When potassium lutetium sulfide [R-3m, No. 166] is calculated with hybrid DFT (HSE06), the calculated minimum vertical gap between the valence and conduction bands is 4.26 eV and the calculated Eg (with SOC) is 3.27 eV. Experimentally, KLuS2 (R-3m) has an optical gap of 4.03 eV (at room temperature, by photoluminescence excitation, on Eu-doped single-crystalline platelets).

We ran r2SCAN+rVV10 on P63/mcm Ti5Si3(10-11) on P21/m ZrSe3(001) and found that its closest atomic contact across the interface is 2.41 Å and its interface dipole is -1.16 eV.

When a (110)-oriented surface of chalcopyrite zinc tin diphosphide (top layer P, then ZnSn, from the bulk band edges) is calculated with DFT (r2SCAN), the surface ionisation energy is 5.35 eV. In the lab, ZnSnP2 (I-42d) shows a surface ionisation energy of 5.2 eV.

When electrons in Sr3(AsO4)2 [R-3m] is calculated with r2SCAN + spin-orbit coupling, the thermopower at room temperature for a doping level of 1e+18 cm⁻³ is -384 uV/K, the thermopower at room temperature for a doping level of 1e+19 cm⁻³ is -195 uV/K and the thermopower at room temperature for a doping level of 1e+20 cm⁻³ is -59 uV/K.